First-principles data

an estimate of Ce³⁺'s light (PBEsol ΔSCF and a learned potential's force constants) predicts that Cs2CaI4 (I4/mmm, #139) has an estimated FWHM of each of the two Ce³⁺ emission bands at 300 K of 166 meV.